With r²SCAN+rVV10 with HSE06 band edges, we obtain for a S-for-O substitution in Au2O(SeO3)2 (Pba2) (site 2a at 0 0 0.69) (remark: further charges may be stable) a transition level ε(0/2+) measured from the VBM of 0.57 eV and a transition level ε(0/2+) measured down from the CBM of 2.43 eV.
Calculations on ZnSiAsP (Cc) with r2SCAN yield a volume of 20.1 Å^3/atom.
Calculations on a (100) slab of Nd3Au3Bi4 (I-43d) (outermost layer NdAu, subsurface 2 Bi and, on the other side, outermost layer 2 Bi, subsurface Nd2Au2) with r²SCAN+rVV10 yield a γ_avg of 1.17 J/m2 and an average of the principal surface stresses (mean of both faces, tension positive) of 0.5 N/m.
With r²SCAN+rVV10, we obtain for Bi2GeSe4 (R-3m) a shortest Ge–Se bond length of 2.83 Å and a shortest Bi–Se bond length of 2.84 Å.
Calculations on Cu4I3Cl (P-43m) (-1.5% biaxial strain in the (001) plane, other dimensions held) with PET-OMAD-S+D3(BJ) (machine-learned potential) yield an energy relative to the unstrained structure of 4.178 meV per atom and a mean in-plane stress σ_∥ (positive = tensile) of -1.968 GPa.
With r2SCAN, we obtain for LuAP (P6_3cm) an enthalpy of formation of -3.56 eV per atom.
With DD-r²SCANH with spin-orbit coupling, we obtain for RaSrTi2O6 (P4/mmm) a bandgap difference (lowest direct − fundamental, DD-r2SCANH) of 0.00 eV.
With HSE06, we obtain for tetracalcium phosphate (P2_1) an optical permittivity ε_opt of 2.72, a refr. index of 1.65, an optical anisotropy Δn of 0.008, a normal-incidence reflectivity from ε_∞ of 0.060 and an optical polarizability of 17.1 Å³ per formula unit. Measurements on it find a refractive index of 1.651 (at 589 nm, middle principal value).
With r²SCAN+rVV10, we obtain for C18H6Mg3O12 (R-3) an electron mass m* in the basal (ab) plane of 4.1 m_0 and an electron effective mass along c of 7.4 m_0.
Calculations on Pt3PdNi4 (P4mm) with r2SCAN yield a volume of 13.0 Å^3/atom.
Calculations on a Mg-for-Na substitution in KNaLaNbO5 (P4/nmm) with r²SCAN with HSE06 band edges (remark: further charges may be stable) yield a transition level ε(0/+) measured from the VBM of 4.02 eV and a transition level ε(0/+) measured down from the CBM of 1.04 eV.
With r2SCAN, we obtain for potassium oxalate (Pbam) an enthalpy of formation of -1.68 eV per atom. When it is measured, the formation enthalpy is -1347 kJ/mol (powder, 298.15 K, solution calorimetry).
Calculations on NaCl-type uranium nitride with r²SCAN+D4 yield an enthalpy of formation of -1.56 eV per atom. In experiments on it, the formation enthalpy is -290.8 kJ/mol, or -1.507 eV/atom (298 K).
With r²SCAN+rVV10, we obtain for C6H5OF (P21) an enthalpy of formation of -0.34 eV per atom.
Calculations on ThPS (P4/nmm) with r2SCAN yield a density of states at the Fermi level with spin-orbit coupling of 0.32 per eV per atom.
With r2SCAN, we obtain for Fe2Rh (Cmcm) a 450 nm reflectance of 55 %, a 550 nm reflectance of 55 %, a 633 nm reflectance of 55 % and a 650 nm reflectance of 55 %.
Calculations on Mn3Sb2S6 (Cmc2_1) with r²SCAN+rVV10 yield a bulk modulus K of 42 GPa.
Calculations on ZnMoF6 (R-3) with r²SCAN+U yield an enthalpy of formation of -2.69 eV per atom.
With r2SCAN, we obtain for Zr6As2S (C2/m) an elastic stiffness constant C11 of 140 GPa, an elastic stiffness constant C12 of 119 GPa, an elastic stiffness constant C13 of 94.4 GPa, an elastic stiffness constant C22 of 201 GPa, an elastic stiffness constant C23 of 90.0 GPa and an elastic stiffness constant C33 of 225 GPa.
With PBEsol, we obtain for titanium aluminide (P-6m2) a bulk modulus K of 112 GPa. In experiments on TiAl (γ, P4/mmm), the bulk modulus is 111 GPa.
Calculations on CB electrons in Pt4SeS3 (P-4m2) with r²SCAN + SOC (remark: The undoped crystal's own electrons and holes change the coefficient by 10 μV/K or more up to 10¹⁸ per cm³ at 600 K and up to 10¹⁹ at 900 K, and the second set's often at heavier doping and lower temperature too. Those values hang on the gap, and on giving electrons and holes the same relaxation time. r2SCAN usually makes a gap too narrow. HSE06 gives these bands a gap of 1.44 eV) yield a maximum power factor per unit relaxation time (PF/τ) at 300 K of 8.2 ×10¹⁰ W/(m K² s), a maximum power factor per unit relaxation time (PF/τ) at 600 K of 29 ×10¹⁰ W/(m K² s) and a maximum power factor per unit relaxation time (PF/τ) at 900 K of 55 ×10¹⁰ W/(m K² s).
With r²SCAN+U, we obtain for NaFeCmWO6 (P2_1) an electron effective mass m* of 4.80 m_0.
Calculations on Ti2Ta2AgCu5 (P4mm) with r2SCAN yield a DOS within ~0.2 eV of E_F of 0.593 states/eV per atom, a spin polarization near the Fermi level of 5.35 % and a largest single-site spin moment (m_max) of 0.356 Bohr magnetons.
Calculations on ytterbium oxybromide (P4/nmm) with r²SCAN+rVV10 yield a first-order pressure coefficient of the electronic gap of -2.5 meV/GPa, a computed dE_g/d ln V of 0.07 eV, a computed V(∂E_g^dir/∂V) of 0.06 eV, a d ln M/d ln V of 0.00 and a bulk modulus B of 29.5 GPa.